Simulation summary

[PBEsol] HfZrTi2Pd4Cu4Ga4 (I-42m, No. 121), at a pressure of 2.5 GPa: volume per atom = 14.4 Å3/atom
[r²SCAN+rVV10] BeI2 (I41/acd, No. 142), at T = 600 K: cubic anharmonicity of the forces at classical thermal amplitudes as a percentage of the harmonic term = 27, 100 × τ_4ph⁻¹/τ_total⁻¹ for heat-carrying modes = 16, percentage of lattice thermal conductivity from wave-like tunnelling = 40
[HSE06] Li3AgBr3I (Cm, No. 8): calculated minimum vertical band gap = 4.372 eV, isotropic shear modulus μ (Hill approximation) = 6.37 GPa, Young's modulus (Voigt–Reuss–Hill average) = 17.30 GPa, polycrystalline Poisson's ratio ν (Hill average) = 0.357, polycrystalline longitudinal sound velocity = 2.806 km s⁻¹, S-wave velocity of the polycrystalline material = 1.322 km s⁻¹
[r²SCAN+rVV10] a-Sn0.54Ga0.23In0.14Zn0.09O1.72 (remark: a learned potential made the glass): κ_min (Cahill-Pohl, 300 K) = 0.99 W/(m·K), Cahill-Pohl minimum thermal conductivity at high temperature = 1.1 W/(m·K), speed of sound (longitudinal) = 5.40 km s⁻¹, shear sound velocity = 2.75 km s⁻¹
[PBEsol] HgMn6S7 (I-4m2, No. 119): ΔHf = -0.34 eV per atom
[r2SCAN] Mg2NiPt (Fm-3m): magnitude of ms(Ni) with SOC = 0.51 μ_B
[HSE12] B1 CdSe, (001) biaxial strain, ε = -2% (remark: doubtful): calculated minimum vertical band gap = 2.350 eV [expt.: unstrained CdSe (hexagonal, P63mc): band gap 1.7 eV]
[PBEsol] ScAlSn (Cmcm): volume per atom = 20.7 Å3/atom
[PBEsol] SrMgIn3 (I-4m2, No. 119): phonon-limited basal-plane resistivity at 300 K = 16.95 uOhm cm, phonon-limited electrical resistivity ρc at 300 K = 34.68 uOhm cm, electron-phonon coupling parameter = 0.315, conduction-electron mean free path at 300 K = 12.52 nm
[PBEsol] Zn2In2S5, neutral Zn vacancy (site 1 of 2) in a sheet, 36-atom cell (remark: doubtful): total spin magnetic moment of the cell = 0.222 μ_B, maximum local spin moment = 0.310 μ_B
[r2SCAN] Sr2Ag (Pnnm, No. 58): lowest ω_opt(Γ) (< 0 if imaginary) = 40.63 cm^-1
[r2SCAN] CoNi7 (Fm-3m, No. 225): calculated band gap Eg = 0.00 eV
[r2SCAN] Ag2AlF5 (Immm, No. 71): distance to the convex hull = 0.0 meV/atom, E_coh per atom = 4.26 eV per atom, crystallographic density Dx = 5.43 g cm⁻³
[r²SCAN+rVV10] NaSnBr3 (Cmc21), +1% biaxial strain in the (010) plane: calculated band gap Eg = 2.54 eV
[r2SCAN] Mg4Rh2PdAg (R-3m): single-crystal elastic constant C11 = 189 GPa, single-crystal elastic constant C12 = 73.3 GPa, single-crystal elastic constant C13 = 60.8 GPa, single-crystal elastic constant C33 = 201 GPa, single-crystal elastic constant C44 = 44.4 GPa, single-crystal elastic constant C14 = -16.9 GPa
[r²SCAN with HSE06 band edges] Cu2MgO4 (I41/a, No. 88), Al atom occupying a Mg lattice site: (0/+1) CTL above the VBM = 2.00 eV, (0/+1) CTL below the CBM = 0.12 eV
[r2SCAN] a-W0.33Ni0.25B0.17P0.25 (remark: a learned potential made the glass): specific heat capacity in the harmonic approximation at 500 K = 0.275 kJ/(kg K), specific heat capacity in the harmonic approximation at 600 K = 0.280 kJ/(kg K)
[r2SCAN] Mo2N (P63/mmc): volume per atom = 12.0 Å3/atom [expt.: Mo2N (I41/amd): volume 11.76 Å³/atom (diffraction)]
[r2SCAN] SrCuCrSe3 (P21/m): calculated direct-gap volume deformation potential aV = -1.55 eV, d ln M/d ln V = 0.38, B = 53.5 GPa
[r²SCAN+rVV10] ordered Hg0.5Cd0.5Se (Pmn21, No. 31), (010) facet, terminated by HgSe over HgSe, from the bulk band edges: E_vac − E_CBM = 5.51 eV
[r2SCAN] NiRhSe6 (P-1, No. 2): effective mass of holes at 4° to the bc-plane normal = 1.6 m₀, hole effective mass mh* at 20° to the [011] axis = 3.0 m₀, hole effective mass at 19° from the b axis = 7.8 m₀
[r²SCAN with HSE06 band edges] Ca4Nb2O9 (P21/c, No. 14), vacant Nb site, 4e Wyckoff site, (x, y, z) = (0.33, 0.51, 0.16): (−5/−3) CTL above the VBM = 3.12 eV, (−5/−3) CTL below the CBM = 1.83 eV
[HSE06] Bi16NiTi15O56 (C2, No. 5): calculated energy gap including spin-orbit interaction = 2.06 eV
[r²SCAN+rVV10] Cs4RbK3Br8 (R-3m, No. 166): Cs 5p electron count per atom (filled states) = 6.0, occupied Cs 5p band center relative to the valence band maximum = -6.35 eV, Rb 4p electron count per atom (filled states) = 6.0, occupied Rb 4p band center relative to the valence band maximum = -8.59 eV, K 3p electron count per atom (filled states) = 6.0, occupied K 3p band center relative to the valence band maximum = -11.47 eV